DFT results

Bi₂ZnZrO₆ (R3), O vacancy defect (Vac_O), site 9b, x/a = 0.1, y/b = 0.73, z/c = 0.28 by DD-RSH-CAM (remark: further charges may be stable) -> transition level ε(+2/0) measured from the VBM 3.14 eV, transition level ε(+2/0) measured down from the CBM 1.71 eV, transition level ε(0/-2) measured from the VBM 3.61 eV, transition level ε(0/-2) measured down from the CBM 1.24 eV
sinoite (disilicon dinitride oxide), Al incorporated on the Si sublattice complexed with B incorporated on the Si sublattice (Al_Si–B_Si) by hybrid DFT (HSE06) -> E_bind (Fermi energy at the valence band edge, positive means attraction) 0.33 eV, E_bind (Fermi energy at mid-gap, positive means attraction) -0.64 eV, E_bind (Fermi energy at the conduction band edge, positive means attraction) -0.64 eV, E_bind (neutral pair from neutral constituents, positive means attraction) 0.59 eV
La₆CoGe₂S₁₄ (P3) by DFT (r2SCAN) -> conduction-band density-of-states effective mass 8.7 mₑ, CB effective density of states at 300 K 6.4e+20 cm^-3, splitting between the lowest CB and the next like-spin CB 0.59 eV, energy separation to the opposite-spin conduction band minimum 0.81 eV, effective hole mass 3.7 mₑ, hole DOS mass mdh 4.3 mₑ
Cd₂Sn₂AsP₃ (C2), P vacancy defect (Vac_P), Wyckoff 4c, x = 0.25, y = 0.26, z = 0.74, in the chemical potential limit that most favors the defect by r²SCAN+rVV10 with HSE06 band edges (remark: further charges may be stable) -> defect formation energy at mid-gap 1.38 eV
Sc₂MgPt₃ (P4/mmm) by DFT (r2SCAN) -> formation energy from the elements -1.19 eV per atom
CsLiCN2 (P2/c), Sr on Cs's site by hybrid DFT (HSE06) -> transition level ε(+1/0) measured from the VBM 3.18 eV, donor ionization energy (+1/0) 0.84 eV, acceptor ionization energy (0/-1) 3.54 eV, transition level ε(0/-1) measured down from the CBM 0.48 eV
bixbyite indium(III) oxide, migration of the He interstitial, q = 0 by DFT (r2SCAN) (remark: this method missed its lab check) -> 3D migration barrier 0.96 eV
Cu3HgZn2GaSiTe8 (P222) by strained cells' stresses (r²SCAN) -> input longitudinal modulus for the AMSET calculation 86 GPa
KAc(NH₂)₄ (C2/c) by DFT (r2SCAN) -> electron effective mass m* 0.46 mₑ
HgGa₂Se₂(0001) slab (R-3m), terminated by half a plane of Hg over Se by r²SCAN+rVV10 -> cleavage energy 35.2 meV/Å^2, direction-averaged surface stress (tensile positive) -0.2 N/m
YPd₄Sn₆ (I-42m) by DFT (r2SCAN) -> volume-normalized absorption cross section of a small nanosphere in water (400–700 nm) 15 μm²/μm³, volume-normalized absorption cross section of a small nanosphere in water (700–1350 nm) 5.7 μm²/μm³
Tl₃UNp₃S₈ (R-3m) by r²SCAN+rVV10 -> closest U–S contact distance 2.73 Å, closest Np–S contact distance 2.79 Å, closest Tl–S contact distance 3.23 Å
Ba₂NiCu₃Si₂ (P3m1) by DFT (r2SCAN) -> R at λ = 450 nm 34 %, R at λ = 550 nm 51 %, R at λ = 633 nm 58 %, R at λ = 650 nm 58 %
Co₃B (tricobalt boride) (I-4) by r²SCAN with spin-orbit coupling in second variation -> orbital moment mL of the most magnetic atom calculated with r²SCAN 0.057 μ_B
monoclinic hafnia, Lu incorporated on the Hf sublattice complexed with Mg incorporated on the Hf sublattice (Lu_Hf–Mg_Hf) by DFT (r2SCAN) -> metastable transition level ε(-2/-3) measured from the VBM 0.70 eV
Zr₇Co₂Pt₂ (Imm2) by DFT (r2SCAN) -> R at λ = 450 nm 53 %, R at λ = 550 nm 55 %, R at λ = 633 nm 58 %, R at λ = 650 nm 59 %
AgNiIrF₆ (P-31c), calculated at 300 K by r²SCAN+U -> median phonon group velocity (heat-carrying modes, minimum-κ direction) 1.1 km/s, median τph (heat carriers, lowest-κ direction) 8.1 ps
PdIn₄ (P4/mmm) by DFT (r2SCAN) -> ε2^inter(3 eV) 5.8, ε2^inter(5 eV) 3.9
tetragonal PbTiO3 (P4mm) by BEEF-vdW -> mean atomic volume 14.3 Å³/atom [experiment: volume = 12.67 Å³/atom (158 K, diffraction)]
SrZr₄N₆ (Cmcm), calculated at 600 K by DFT (r2SCAN) -> phonon thermal conductivity in the a direction inside one 100 nm grain 7.0 W/(m·K), κL along b in a single 100 nm grain 3.7 W/(m·K), phonon thermal conductivity in the c direction inside one 100 nm grain 2.5 W/(m·K)
Sc₅Rh₂Ga₄ (Pbam), neutral Sc vacancy defect (Vac_Sc) by DFT (r2SCAN) -> change in net magnetic moment per vacancy 0.00 μ_B
Si₃Sb₄ (P6₃/m) by BEEF-vdW -> mean atomic volume 33.4 Å³/atom
TiFe₂Pt₉ (P4/mmm) by DFT (r2SCAN) -> max. atomic-sphere spin moment ms 3.61 μ_B
Y₇PS₅ (C2/m) by hybrid DFT (HSE06) -> theoretical band gap 0.00 eV
ZrPt₂Zn (P4/mmm) by DFT (r2SCAN) -> mean atomic volume 16.3 Å³/atom
Cr8N (P42/mnm), neutral N-on-Cr antisite (8-fold site), 36-atom cell by DFT (PBEsol) (remark: doubtful: the cells may be in different spin or electronic states, so their differences needn't come from the stated change) -> DOS near EF (about ±0.4 eV) 0.920 states/eV per atom
Cu2TiSe3 (C2/m) by DFT (r2SCAN) -> position of the strongest infrared absorption band 198 1/cm, integrated IR intensity (strongest peak) 704 km/mol, sum of IR intensities 1633 km/mol, highest polar LO phonon frequency 328 1/cm
TiW₃(013) slab (Immm) by DFT (r2SCAN) -> surface energy γ 3.45 J/m²
RbTl₂YI₆ (R3) by r²SCAN+rVV10 -> energy above the convex hull 53 meV per atom, cohesive energy 3.11 eV per atom, D_calc 4.80 g cm⁻³, formation energy with SOC -1.201 eV per atom
2D layered perovskite cesium antimony iodide by r²SCAN+rVV10 -> ratio of bulk modulus to shear modulus 1.93, speed of sound (longitudinal) 2.27 km/s, vt 1.26 km/s, Debye sound velocity vD 1.40 km/s, Debye temp. 117 K, theoretical minimum κL 0.21 W/(m·K)
Ga₈Ti₇OsO₂₈ (P1) by hybrid DFT (HSE06) -> theoretical band gap 2.61 eV
Sc₃MgO (Pm-3m) by DFT (r2SCAN) -> one-dimensional rms displacement of Sc atoms at 0 K 0.046 Å, one-dimensional rms displacement of Mg atoms at 0 K 0.054 Å, one-dimensional rms displacement of O atoms at 0 K 0.057 Å